First-principles data

1. Sr4B2O6BrCl (P3m1): GGA-PBEsol static dielectric constant ε_0 9.5
2. chromium titanium cobalt silicide CrTiCoSi (F-43m): r²SCAN (remark: doubtful: the run may have ended in a false, metastable or unconverged electronic or spin state) lowest zone-centre optic mode frequency (negative when imaginary) 150.6 1/cm
3. Ag2CdSnSe2S2 (C2): r2SCAN+rVV10 formation energy per atom -0.41 eV/atom
4. spinel CuCo2Se4: r²SCAN (remark: metallic, and in good metals electrons carry most of the heat) Pugh ratio (K/G) 2.68, longitudinal wave speed c_L 4.78 km/s, S-wave velocity V_S 2.38 km/s, mean sound velocity v_m 2.67 km/s, Debye temperature 306 K, minimum lattice contribution to the thermal conductivity 0.78 W/m-K
5. magnesium hafnium oxide MgHfO3 (R-3): HSE (remark: doubtful: it includes the strain energy of another functional's geometry) formation energy per atom -3.34 eV/atom
6. intermetallic Pd5CuIn4 (P4/mmm): PET-OMat-S (machine-learned potential) bulk modulus B_0 114 GPa
7. In3GaAs4 (P-4m2), -0.75% biaxial strain in the (110) plane: LC-ωPBE theoretical band gap E_g 5.07 eV [observed: unstrained In3GaAs4 (alloy, F-43m): band gap 0.57 eV (13 K, photoluminescence)]
8. calcium silver aluminum fluoride CaAgAlF6 (P-31c): HSE ε_∞ 2.09, refractive index 1.44, refractive index anisotropy (Δn) 0.029, reflectance R (hν < E_g) 0.033, electronic polarizability 7.92 Å³ per formula unit
9. ZrMn4Al (F-43m), (100) surface, ending in half a plane of Mn over Al and, on the other side, ending in half a plane of Mn over Zr: r²SCAN average surface energy of the two slab faces 1.95 J/m^2, average tensile surface stress (τ_11 + τ_22)/2 -0.3 N/m
10. barium calcium silicide BaCaSi (Pnma): r²SCAN root-mean-square displacement of barium atoms along a at 298 K 0.124 angstrom, rms displacement of Ba along the b axis at 298 K 0.129 angstrom, 298 K rms displacement ⟨u_c²⟩^(1/2) of barium atoms 0.128 angstrom, root-mean-square displacement of calcium atoms along a at 298 K 0.114 angstrom, rms displacement of Ca along the b axis at 298 K 0.111 angstrom, 298 K rms displacement ⟨u_c²⟩^(1/2) of calcium atoms 0.117 angstrom
11. Pu2Cl3F2 (C2/m): r²SCAN absolute value of the spin moment μ_S at the Pu site (SOC included) 4.63 μB, spin contribution to the total magnetic moment with SOC 10.72 μB per formula unit
12. Cs2GeSe3 (C2/m): r2SCAN+rVV10 ρ_calc 4.31 g/cm³, formation energy with respect to competing phases -33 meV/atom, cohesive energy 3.36 eV/atom [observed: Cs2GeSe3 (monoclinic): density 4.248 g/cm³ (calculated from X-ray cell)]
13. Zr3SiO8 (I-42m): DFT-LDA bulk modulus B_0 240 GPa
14. intermetallic La2RhCu3 (Pmm2): r²SCAN bandwidth of hyperbolic dispersion 0.00 eV, average interband dielectric loss factor ε″ over the 800–2500 nm band 37
15. FeMoO4F (C2/c): r2SCAN+U elastic stiffness C44 25.7 GPa, elastic stiffness C55 56.8 GPa, elastic stiffness C66 34.0 GPa, elastic stiffness C15 29.2 GPa, elastic stiffness C25 -2.8 GPa, elastic stiffness C35 -15.8 GPa
16. YIn2SbTe6 (Pm): r2SCAN+rVV10 ρ_calc 6.023 g/cm³, average distance from each atom to its closest neighbor 2.922 angstrom, lattice parameter a 7.627 angstrom, length of lattice vector b 4.225 angstrom, c 10.52 angstrom, cell angle beta (conventional cell) 101.3 deg